HSE06 predicts that RbPdAuS$_2$ (C2/m) has a theoretical min. direct gap of 2.48 eV.

PET-OMAD-S (machine-learned potential) predicts that MgZnO$_2$ (R$\bar{3}$m) has a C$_{44}$ of 71.86 GPa, a Poisson's ratio from the Hill-averaged bulk and shear moduli of 0.286, a longitudinal acoustic velocity (polycrystalline average) of 7.411 km/s, a v$_t$ (polycrystal) of 4.056 km/s and a Debye temperature (elastic) of 635.0 K.

HSE06 predicts that NaHgAs (Pbcm) has a theoretical E$_g$ of 1.6 eV.

PBEsol predicts that CuNbS$_2$ (R3m) has a ΔH$_f$ of -0.9 eV/atom.

r2SCAN+rVV10, from the Fermi surface predicts that moncheite (PtTe$_2$) has an average plasma frequency of 4.08 eV. As measured, it has a plasma energy of 3.43 eV (in the basal plane, 10 K, Drude-Lorentz fit to infrared conductivity).

MS2 predicts that TiSiC$_2$ (P3m1) (+2.25% uniaxial strain parallel to [11$\bar{2}$0]) (remark: doubtful: the k-points may have missed a band edge, or a crossing of bands) has a theoretical E$_g$ of 1.3 eV.

r²SCAN predicts that KSn$_2$Br$_5$ (I4/mcm) has an atomic volume of 33 A^3/atom.

PBEsol predicts that MoTaW2 (P4/mmm) has a lowest zone-center optical phonon frequency (negative if imaginary) of 149.8 1/cm, an ab-plane electron-phonon resistivity at 300 K of 3.935 uOhm cm, an e-ph resistivity at 300 K (I ∥ c) of 4.009 uOhm cm, an electron-phonon mass enhancement parameter λ of 0.180 and an electronic mean free path at T = 300 K of 26.77 nm.

r2SCAN+rVV10 predicts that ScH (F$\bar{4}$3m) has a magnetization M of 0.1 μB/atom.

r2SCAN+D4 predicts that ZnSiN$_2$ (R3m) (+0.75% equibiaxial strain in (0001)) has a m$_h$* (harmonic average over directions) of 0.673 m0, a strain-induced change in total energy of 1.470 meV per atom and an average in-plane stress (tensile positive) of 3.228 GPa.

r2SCANh predicts that CuTaO$_3$ (C2/m) has an atomic volume of 14 A^3/atom.

PBE+D4 predicts that CsRb$_3$H$_4$ (Pm$\bar{3}$m) has a m$_h$* (harmonic average over directions) of 0.782 m0, a polycrystalline shear modulus in the Voigt-Reuss-Hill approximation of 9.01 GPa, a Young's modulus (Voigt–Reuss–Hill average) of 21.48 GPa, an E$_{mix}$ (ref. CsH and RbH, both Fm$\bar{3}$m) of 10.86 meV per atom, a Poisson's ratio from the Hill-averaged bulk and shear moduli of 0.191 and a longitudinal acoustic velocity (polycrystalline average) of 2.847 km/s.

r²SCAN predicts that Te$_6$O$_{11}$Cl$_2$ (P2$_1$) has a ΔH$_f$ of -1.0 eV/atom.

WC predicts that TiTaCu$_2$ (P$\bar{6}$m2) has a N(E) within ~0.2 eV of E$_F$ of 1.005 states/eV per atom and a mean Fermi speed of 2.727 10⁵ m/s.

PBE gives Ta$_2$Os$_3$Ir$_3$ (P6$_3$/mmc) a ΔH$_f$ of -0.4 eV/atom.

r²SCAN gives KIr$_4$ZnGaAs$_2$ (P4/mmm) a theoretical E$_g$ of 0.0 eV.

PBEsol predicts that a (11$\bar{2}$0) slab of Pb$_2$TeS (R$\bar{3}$m) (4.4 Å thick film) has a surface energy per unit area of 0.3 J m⁻².

r²SCAN gives W(PO$_4$)N (Cmc2$_1$) an atomic volume of 14 A^3/atom.

PBEsol predicts that TcIr3PtBe3 (P4mm) has a theoretical E$_g$ of 0.0 eV.

r2SCAN+rVV10 predicts that BiSn$_2$Se$_3$Br (Cm) has a ΔH$_f$ of -0.5 eV/atom.

LDA gives TaVS$_5$ (Pm) a N(E) within ~0.2 eV of E$_F$ of 0.506 states/eV per atom.

LDA predicts that Li$_4$Cl$_3$Br (Cmmm) (-2% uniaxial strain parallel to [100]) has a theoretical minimum direct band gap of 5.212 eV.

r²SCAN predicts that MgRhTe (F-43m) has a resistivity ρ at 300 K of 21 uOhm cm.

PBE gives quartz-type BPO4 (P3121) a crystallographic density D$_x$ of 2.93 g/cm^3, an E$_{compound}$ − E$_{competing}$ phases of 41 meV per atom and a cohesive energy of 5.94 eV/atom. In the lab, it shows a density of 3.05 g/cm³ (quartz type, sink-float).

Boltzmann equation in PET-MAD, on a structure that the potential relaxed and DFT didn't predicts that Ca$_4$HgO$_5$ (R$\bar{3}$m) (temperature: 300) has an average lattice thermal conductivity at 300 K from the Boltzmann transport equation with a machine-learned potential of 8.02 W m-1 K-1, a maximum directional lattice thermal conductivity κ$_{lat}$ at T = 300 K (BTE with MLIP force constants) of 9.90 W m-1 K-1, a LTC in the most thermally resistive direction at 300 K from the phonon Boltzmann equation with MLIP force constants of 4.27 W m-1 K-1, a ratio of maximum to minimum directional lattice thermal conductivity at 300 K from the Boltzmann transport equation with a machine learning interatomic potential of 2.32, a mean phonon thermal conductivity κ$_{ph}$ at 300 K for isotopically pure material (Boltzmann transport, machine-learned force field) of 8.16 W m-1 K-1 and an avg. phonon linewidth/frequency (300 K, BTE, ML potential) of 2.0 %.

r²SCAN predicts that W (Im$\bar{3}$m) (-2% equibiaxial strain in (001)) has an ab-plane electron-phonon resistivity at 300 K of 4.776 uOhm cm, an e-ph resistivity at 300 K (I ∥ c) of 5.068 uOhm cm, an electron-phonon mass enhancement parameter λ of 0.276 and an electronic mean free path at T = 300 K of 18.96 nm. In experiments on unstrained W (Im-3m), the resistivity is 5.5 μΩ cm (293 K). In experiments on unstrained W (bcc, Im-3m), the electron–phonon coupling constant is 0.25. In experiments on unstrained W (body-centered cubic, Im-3m), the resistivity is 5.5 μΩ cm.

r2SCAN+U gives V$_3$O$_7$ (P2$_1$/m) an atomic volume of 14 A^3/atom.

r²SCAN gives LiHg$_2$ (P6/mmm) an atomic volume of 21 A^3/atom.

r²SCAN predicts that V$_4$C$_3$H$_2$ (R$\bar{3}$m) has a modulus of rigidity of 175 GPa and an elastic modulus of 430 GPa.

r2SCAN+rVV10, from the optical spectrum gives Ti5MoAu2 (P-4m2) an intraband plasma energy ħω_p of 2.99 eV.

PBE+D3(BJ) gives a two-dimensional crystal of Cd$_3$HgCl$_5$Br$_3$ (Cm) (2-layer) a cleaving energy of 0.2 J m⁻².

r²SCAN predicts that Ti$_6$PtGe (Pm$\bar{3}$) has a volumetric elastic modulus of 148 GPa, a modulus of rigidity of 72 GPa and an elastic modulus of 185 GPa.